We ran HSE06 on NbZrC in P3m1 and found that its theoretical band gap is 0.00 eV.
We ran HSE06 on OsMn₄Ge in Cmmm, orthorhombic and found that its theoretical band gap is 0.00 eV.
When Cs2Ba2OTe2 in I4/mmm is calculated with GW (G0W0 from HSE06), the theoretical band gap is 4.49 eV.
When Ru2Sb3As in Pm is calculated with HSE06, the theoretical band gap is 0.42 eV.
We ran HSE06 on Mg₂NH in R3̄m, rhombohedral and found that its theoretical band gap is 3.21 eV.
When BaWS4 in I41/a is calculated with HSE06, the theoretical band gap is 2.31 eV.
We ran r²SCAN+rVV10 on TaFr₂Br₆ in Fm3̄m, cubic and found that its theoretical band gap is 0.38 eV.
We ran r²SCAN+rVV10 on GeBi4Te7 in P-3m1 (-0.8% uniaxial strain along [11-20]) and found that its theoretical band gap is 0.79 eV. In the lab, unstrained GeBi4Te7 (P-3m1) shows a band gap of 0.21 eV (electrical resistivity).
When KNbO3 in P4mm is calculated with DD-RSH-CAM, the theoretical band gap is 3.80 eV.
When VTi₂Si₂ in P4/mbm, tetragonal (uniaxial strain ∥ [110]: +1%, transverse dimensions constant) is calculated with BEEF-vdW, the theoretical band gap is 0.00 eV.
When InSbSTe2 in Cm is calculated with PBEsol, the theoretical band gap is 0.00 eV.
When SnGe₃Pb₆ in I4̄m2, tetragonal (+3% (001) biaxial strain) is calculated with BLYP, the theoretical band gap is 0.00 eV.
We ran PBEsol+DMFT on Heusler SnCo₂Nb and found that its theoretical band gap is 0.00 eV.
We ran HSE06 on Cd3ZnSe3Te in Cm (+0.75% uniaxial strain along [100]) and found that its theoretical band gap is 1.30 eV.
We ran r²SCAN+U on RuMnBi₂O₈ in Cmmm, orthorhombic and found that its theoretical band gap is 0.00 eV.
When NiCuRh₄Ru₆ in P3m1, trigonal is calculated with HSE06, the theoretical band gap is 0.00 eV.
When the (1 1 0) face of monoclinic tungsten diphosphide (8.7 Å thick film) is calculated with r²SCAN+SOC, the theoretical band gap is 0.00 eV. Experimentally, bulk WP2 (Cmc21) has a band gap of 0 eV (a metal, no gap).
We ran HSE06 on TaAg₂NaS₄ in I4̄2m, tetragonal and found that its theoretical band gap is 2.12 eV.
We ran DD-PBE0 on Sn₂BaO₃ in C2/c, monoclinic ([001]–[010] shear strain: +0.75%) and found that its theoretical band gap is 2.06 eV.
When Bi₂Sb₄As₃Se₃ in P1̄, triclinic is calculated with WC, the theoretical band gap is 0.00 eV.
We ran HSE06 on ZrLa₂MgO₆ in R3̄, rhombohedral (+1.5% (0001) biaxial strain) and found that its theoretical band gap is 5.87 eV.
We ran r2SCAN on Ir2In3 in P-3m1 and found that its theoretical band gap is 0.00 eV.
We ran HSE06 on AuLaTe in P4/nmm, tetragonal and found that its theoretical band gap is 0.00 eV.
We ran r²SCAN+U on melilite-type MnBa₂Si₂O₇ and found that its theoretical band gap is 3.45 eV.